Task: estimate the r2SCAN result for BiO₅PbV (C2/m).
Answer: mean atomic volume 15.2 Å3/atom

Q: What does vdW-DF2 give for triphylite (FeLiO₄P)?
A: The mean atomic volume is 11.0 Å3/atom.
In experiments on it, the volume is 10.39 Å³/atom (293 K, diffraction).

Q: What does r2SCAN give for BeI₁₂Y₆ (R3̄)?
A: The mean atomic volume is 39.1 Å3/atom.

Q: What does SCAN+rVV10 give for Na2AgTl3S6 (C2/m)?
A: The mean atomic volume is 21.2 Å3/atom.

Task: estimate the r2SCAN result for AlB₄Nb₃ (Pmmm).
Answer: mean atomic volume 11.0 Å3/atom

Task: estimate the r2SCAN result for RuScSn (I4/mmm).
Answer: mean atomic volume 20.4 Å3/atom

Q: What does SOGGA give for AsCuGe₂Sb₂ (Cm)?
A: The mean atomic volume is 25.0 Å3/atom.

Task: estimate the LDA result for Co₃VZn₂ (P4/mmm).
Answer: mean atomic volume 11.0 Å3/atom

Task: estimate the r2SCAN result for LaO₆TaTc (C2/m).
Answer: mean atomic volume 13.6 Å3/atom

Task: estimate the HSE06 result for AgAuGa₂Te₄ (P1) (remark: doubtful: it relaxed to a cell whose proportions differ from the given one's by over 8%).
Answer: mean atomic volume 31.5 Å3/atom

Task: estimate the r2SCAN result for Co₂NbPt (P4/mmm).
Answer: mean atomic volume 13.2 Å3/atom

Task: estimate the r2SCAN result for monoclinic AlNbO4 (C2/m).
Answer: mean atomic volume 11.8 Å3/atom

Task: estimate the HSE06 result for Zr2WAu (Fm-3m).
Answer: mean atomic volume 19.0 Å3/atom

Task: estimate the vdW-DF3-opt1 result for AuInMg₂ (Cmmm).
Answer: mean atomic volume 19.6 Å3/atom

Q: What does r2SCAN give for AgF₈LiZn₂ (Cmmm)?
A: The mean atomic volume is 12.4 Å3/atom.

Task: estimate the r2SCAN result for GeSi₄Sn (I4̄m2).
Answer: mean atomic volume 22.7 Å3/atom

Q: What does PET-OMat-S (machine-learned potential) give for Sr2RhCoSi2 (P-4m2) (+3.6% biaxial strain in the (001) plane)?
A: The mean atomic volume is 24.3 Å3/atom.

Task: estimate the r2SCAN result for Y2Ag3AuAl4 (P-4m2).
Answer: mean atomic volume 19.7 Å3/atom

Q: What does PBEsol give for VMoSiGe3 (Cm)?
A: The mean atomic volume is 14.1 Å3/atom.

Q: What does r2SCAN give for half-Heusler PbPtZr?
A: The mean atomic volume is 22.5 Å3/atom.

Q: What does HSE06 give for HfSiTa (P4/nmm)?
A: The mean atomic volume is 17.8 Å3/atom.

Task: estimate the PBEsol result for MgPdRuGe2 (I-4m2).
Answer: mean atomic volume 17.0 Å3/atom

Task: estimate the r2SCAN result for Ag₃O (P3̄1m).
Answer: mean atomic volume 15.2 Å3/atom
Measurements on Ag3O (P-31m) find a volume of 15.16 Å³/atom (diffraction).

Q: What does r2SCAN give for Be₂C₂Nb (P3̄m1)?
A: The mean atomic volume is 8.6 Å3/atom.